Q: What does r2SCAN give for elpasolite Rb₂NaGaF₆?
A: The CBM effective mass is 0.53 mₑ.

Task: estimate the r2SCAN result for germanium on the arsenic site (GeAs) in Sr₅Si₂As (#69) (1 out of 4).
Answer: density of states within about 0.4 eV of the Fermi energy 0.331 states/eV per atom

Task: estimate the r2SCAN+rVV10 result for Ba₄Zn₃ (#139).
Answer: wavelength of the dip in reflectivity 550 nm and reflectivity at the dip 52 %

Task: estimate the PBEsol result for Pu (#176) (remark: doubtful).
Answer: cell volume per atom 19.1 Å³ per atom
Experiment gives Pu (P21/m) a volume of 20.03 Å³/atom (diffraction).

Q: What does PBEsol give for 1T-PtTe₂ (-1% equibiaxial strain in (0001)) (remark: doubtful: it relaxed to a cell whose proportions differ from the given one's by over 8%)?
A: The density of states within about 0.2 eV of the Fermi energy is 0.447 states/eV per atom, the Fermi-surface average of vF is 5.514 10⁵ m/s, the E(ε) − E(0) is 2.712 meV per atom and the half-trace of the in-plane stress tensor (compression negative) is -1.721 GPa.

Task: estimate the r2SCAN + spin-orbit coupling result for CrNi15Ge4 (P4/mmm).
Answer: μ₀M_spin 0.09 T

Q: What does PBEsol+DMFT give for B33 HfNi (#63)?
A: The maximum PM-phase persistent d-shell moment is 0.000 μB, the largest equal-time local magnetic moment of any d shell is 1.050 μB and the ratio of the quasiparticle effective mass to the band mass is 1.063.

Task: estimate the HSE06 result for TaSeBr (#12).
Answer: bandgap calculated with spin–orbit coupling (SOC) 0.00 eV